First-principles data

1. ZrOSCl6 (space group P21/c): r2SCAN+rVV10 shifted to the HSE06 gap refractive index at 589 nm for light polarized at 35° to a 1.76, refractive index at 589 nm for light polarized along b 1.91, refractive index (589 nm, 10° from c) 1.94
2. Ta3W (space group Immm), (112) surface: DFT (r2SCAN) surface energy per unit area 2.81 J/m^2
3. Ga9CuCo4Ge2 (110) (space group P2), spin-restricted: r2SCAN+rVV10 surface energy per unit area 1.25 J/m^2
4. ordered Ga0.125Al0.875N (space group Amm2), neutral N vacancy (site 1 of 6), cell size N_atoms = 48: DFT (PBEsol) M_tot per cell 1 μ_B, maximum site-projected spin moment 0.084 μ_B
5. CsAgAlF6 (space group Pnma): r2SCAN and HSE06 (remark: has imaginary modes) ε_∞ 2.46, index of refraction (n) 1.57, refractive index anisotropy (Δn) 0.181, R (below E_g) 0.049, electronic dipole polarizability 10.7 Å³ per formula unit, frequency of the highest polar LO mode 672 cm^-1
6. AcNpN3 (space group R-3c): r2SCAN shifted to the HSE06 gap RI (long-wavelength limit) 3.16, ε_∞ 10.0, real part of the complex refractive index at 589 nm 3.84, double refraction at long wavelengths 0.055, birefringence (λ = 589 nm) 0.071, energy at which direct absorption first reaches 1 per micrometre 2.24 eV
7. SnHgAg2Se3S (space group Cm): r2SCAN+rVV10 splitting of the top two valence bands 0.00 eV
8. Ta2O5 (space group Cm), Sm substituting for Ta, 2a site at (0.48, 0, 0.45): r2SCAN with HSE06 band edges (remark: 4f levels left out) charge-state transition level (2+/-) referenced to the VBM 0.91 eV, charge-state transition level (2+/-) under the CBM 3.72 eV, charge-state transition level (-/2-) referenced to the VBM 1.04 eV, charge-state transition level (-/2-) under the CBM 3.60 eV
9. Co2Mn3CrP6O24 (space group P1): r2SCAN+U V_zz at the Cr nucleus 1.45 ×10²¹ V/m², (V_xx − V_yy)/V_zz at the Cr site 0.73, Cr NQCC (absolute value) 5.26 MHz, max. NQR freq. (Cr) 2.85 MHz
10. orthorhombic VInO4: DFT (r2SCAN) unit-cell parameter a 5.745 Å, lattice constant b 8.523 Å, cell parameter along the c axis 6.645 Å; vs observed: a = 5.758, b = 8.53, c = 6.587 Å (powder X-ray diffraction, on the paper's own axes)
11. chalcopyrite GaAgTe2, neutral Ag vacancy, Ag-rich chemical potentials: DFT (r2SCAN) E_f 0.47 eV
12. NiYF6 (space group P-1): r2SCAN+U density-of-states mass of conduction electrons 4.1 m0, electron effective density of states (Nc) at 300 K 2.1e+20 cm^-3, spin splitting between the conduction band edges 1.45 eV, hole effective mass 2.8 m0, hole DOS mass m_dh 5.7 m0, effective density of states for holes at T = 300 K 3.4e+20 cm^-3
13. Ga2Ni4HfSc (space group P-6m2): DFT (r2SCAN) width of the photon-energy range with hyperbolic dispersion 0.00 eV, average interband ε₂ between 800 and 2500 nm 27
14. GdSBr (space group P21/c): r2SCAN+rVV10 energy separation to the next valence band of the same spin 0.00 eV
15. GaIr2Sr2Si (space group P4mm): DFT (r2SCAN) σ_abs/V for a small spherical nanoparticle in water at λ = 400–700 nm 22 μm²/μm³, σ_abs/V for a small spherical nanoparticle in water at λ = 700–1350 nm 4.7 μm²/μm³
16. In2Fe3 (space group R-3m): DFT (PBEsol) cell volume per atom 15.2 A^3/atom
17. hcp Ru (space group P63/mmc), -1% uniaxial strain along [1-100]: GFN1-xTB (tight binding) cell volume per atom 14.0 A^3/atom; vs observed: unstrained Ru (P63/mmc): volume = 13.57 Å³/atom (diffraction)
18. C30H30N2O16Y2 (space group P-1): r2SCAN+rVV10 rate of change of the band gap with pressure -116 meV/GPa, calculated bandgap volume deformation potential α_V 1.80 eV, calculated slope of the minimum direct gap vs. ln(V/V_0) 1.54 eV, bulk modulus B 15.5 GPa
19. SnRbSb (space group R3m): PET-MAD-S 1.6 (machine-learned potential) elastic tensor component C44 16.88 GPa, ν_VRH 0.220, polycrystalline longitudinal sound velocity 3.128 km s⁻¹, transverse sound velocity v_t of the polycrystalline aggregate 1.874 km s⁻¹, θ_D from elastic constants 182.0 K
20. tetragonal double perovskite AuAgCs2Cl6: r2SCAN+rVV10 u_rms of Cs along c at 298 K 0.174 Å, root-mean-square displacement of cesium perpendicular to the c axis at 298 K 0.160 Å, u_rms of Ag along c at 298 K 0.119 Å, root-mean-square displacement of silver perpendicular to the c axis at 298 K 0.129 Å, u_rms of Au along c at 298 K 0.121 Å, root-mean-square displacement of gold perpendicular to the c axis at 298 K 0.112 Å
21. PtScLi (010) (space group Cmcm): r2SCAN+rVV10 surface energy per unit area 1.19 J/m^2
22. UHg2Cs2Te4 (space group P2/m): hybrid DFT (HSE06) calculated min. direct gap 1.59 eV
23. YLa4As5 (space group I4/m): r2SCAN+rVV10 absorptive part of the interband relative permittivity at 3 eV 8.8, absorptive part of the interband relative permittivity at 5 eV 7.9
24. Ti4TaB6 (space group Cmmm): DFT (r2SCAN) CIE 1976 lightness 76, a* (CIELAB colour) 0.00, CIE 1976 b* coordinate 3, C* (CIELAB color) 3